Calculated properties

Sr2CuCl6 in P21/c, at 300 K by r²SCAN+rVV10 → phononic part of the thermal conductivity for heat flow along the crystallographic a axis 1.0 W/m-K, b-axis lattice thermal conductivity 0.94 W/m-K, c-axis phonon thermal conductivity k$_{ph}$ 1.0 W/m-K
CuAl$_{3}$Se$_{5}$ in P1, temp. 300 K by r²SCAN → phononic part of the thermal conductivity for heat flow along the crystallographic a axis 5.4 W/m-K, b-axis lattice thermal conductivity 5.9 W/m-K, c-axis phonon thermal conductivity k$_{ph}$ 5.1 W/m-K
CuZnRhO$_{4}$ in Imma, temp. 300 K by r²SCAN → phononic part of the thermal conductivity for heat flow along the crystallographic a axis 21 W/m-K, b-axis lattice thermal conductivity 27 W/m-K, c-axis phonon thermal conductivity k$_{ph}$ 21 W/m-K
CaCrO(PO$_{4}$) in C2/c, temp. 300 K by r²SCAN+U → lattice thermal conductivity 3.9 W/m-K, isotopically pure lattice thermal conductivity 3.9 W/m-K, κ$_{L}$ at 100 nm grain size 3.1 W/m-K, lattice contribution to the thermal diffusivity 1.6 mm²/s, C$_{V}$ per unit volume 2.50 MJ/(m³ K), heat-capacity-weighted anharmonic phonon linewidth as a percentage of frequency 3.2
MnInCrS$_{4}$ in Imma, temp. 600 K by r²SCAN → lattice thermal conductivity 4.1 W/m-K, isotopically pure lattice thermal conductivity 4.1 W/m-K, κ$_{L}$ at 100 nm grain size 2.4 W/m-K, lattice contribution to the thermal diffusivity 2.0 mm²/s, C$_{V}$ per unit volume 1.99 MJ/(m³ K), heat-capacity-weighted anharmonic phonon linewidth as a percentage of frequency 2.7
Gd$_{2}$Pd$_{2}$O$_{5}$ in P4$_{2}$/m, temp. 300 K by r²SCAN → lattice thermal conductivity 6.6 W/m-K, isotopically pure lattice thermal conductivity 6.7 W/m-K, κ$_{L}$ at 100 nm grain size 4.0 W/m-K, lattice contribution to the thermal diffusivity 2.5 mm²/s, C$_{V}$ per unit volume 2.60 MJ/(m³ K), heat-capacity-weighted anharmonic phonon linewidth as a percentage of frequency 1.4
MgNiO$_{2}$ in I4$_{1}$/amd, temp. 300 K by r²SCAN+U → lattice thermal conductivity 38 W/m-K, isotopically pure lattice thermal conductivity 39 W/m-K, κ$_{L}$ at 100 nm grain size 13 W/m-K, lattice contribution to the thermal diffusivity 11 mm²/s, C$_{V}$ per unit volume 3.47 MJ/(m³ K), heat-capacity-weighted anharmonic phonon linewidth as a percentage of frequency 1.0
Nb$_{2}$Co$_{2}$GaSb in I-42d, temp. 600 K by r²SCAN → lattice thermal conductivity 9.1 W/m-K, isotopically pure lattice thermal conductivity 9.1 W/m-K, κ$_{L}$ at 100 nm grain size 6.7 W/m-K, lattice contribution to the thermal diffusivity 3.7 mm²/s, C$_{V}$ per unit volume 2.48 MJ/(m³ K), heat-capacity-weighted anharmonic phonon linewidth as a percentage of frequency 1.0
Gd2TeS2 in P-3m1, at 300 K by r²SCAN+rVV10 → phononic part of the thermal conductivity for heat flow along the crystallographic a axis 3.6 W/m-K, b-axis lattice thermal conductivity 3.6 W/m-K, c-axis phonon thermal conductivity k$_{ph}$ 4.0 W/m-K
Na4Ga3Ge3O12(BH4) in P-43n, at 300 K by r²SCAN → lattice thermal conductivity 3.9 W/m-K, isotopically pure lattice thermal conductivity 3.9 W/m-K, κ$_{L}$ at 100 nm grain size 2.5 W/m-K, lattice contribution to the thermal diffusivity 1.9 mm²/s, C$_{V}$ per unit volume 2.04 MJ/(m³ K)
Na$_{3}$FeO$_{3}$ in P2$_{1}$/c, temp. 300 K by r²SCAN+U → phononic part of the thermal conductivity for heat flow along the crystallographic a axis 3.3 W/m-K, b-axis lattice thermal conductivity 2.3 W/m-K, c-axis phonon thermal conductivity k$_{ph}$ 3.6 W/m-K
ordered CuGa$_{0.5}$Al$_{0.5}$Te$_{2}$ in I-42m, temp. 300 K by r²SCAN+rVV10 → phononic part of the thermal conductivity for heat flow along the crystallographic a axis 13 W/m-K, b-axis lattice thermal conductivity 13 W/m-K, c-axis phonon thermal conductivity k$_{ph}$ 11 W/m-K
BaB$_{4}$O$_{7}$ in Pmn2$_{1}$, temp. 600 K by r²SCAN → phononic part of the thermal conductivity for heat flow along the crystallographic a axis 6.6 W/m-K, b-axis lattice thermal conductivity 7.5 W/m-K, c-axis phonon thermal conductivity k$_{ph}$ 6.9 W/m-K
Ag$_{3}$SnP$_{7}$ in P2$_{1}$/m, temp. 300 K by r²SCAN → lattice thermal conductivity 2.9 W/m-K, isotopically pure lattice thermal conductivity 2.9 W/m-K, κ$_{L}$ at 100 nm grain size 1.6 W/m-K, lattice contribution to the thermal diffusivity 1.6 mm²/s, C$_{V}$ per unit volume 1.81 MJ/(m³ K), heat-capacity-weighted anharmonic phonon linewidth as a percentage of frequency 1.6 [lab value: thermal conductivity 1.5 W/(m K) (polycrystal, 295 K, less the electrons' part, lattice part of the measured thermal conductivity)]
AgIn$_{3}$As$_{2}$S$_{2}$ in P-4m2, temp. 300 K by r²SCAN+rVV10 → lattice thermal conductivity 1.7 W/m-K, isotopically pure lattice thermal conductivity 1.7 W/m-K, κ$_{L}$ at 100 nm grain size 1.4 W/m-K, lattice contribution to the thermal diffusivity 1.2 mm²/s, C$_{V}$ per unit volume 1.49 MJ/(m³ K), heat-capacity-weighted anharmonic phonon linewidth as a percentage of frequency 2.7
BaSr2AlO4F in I4/mcm, at 600 K by r²SCAN → lattice thermal conductivity 1.8 W/m-K, isotopically pure lattice thermal conductivity 1.8 W/m-K, κ$_{L}$ at 100 nm grain size 1.6 W/m-K, lattice contribution to the thermal diffusivity 0.70 mm²/s, C$_{V}$ per unit volume 2.64 MJ/(m³ K), heat-capacity-weighted anharmonic phonon linewidth as a percentage of frequency 4.8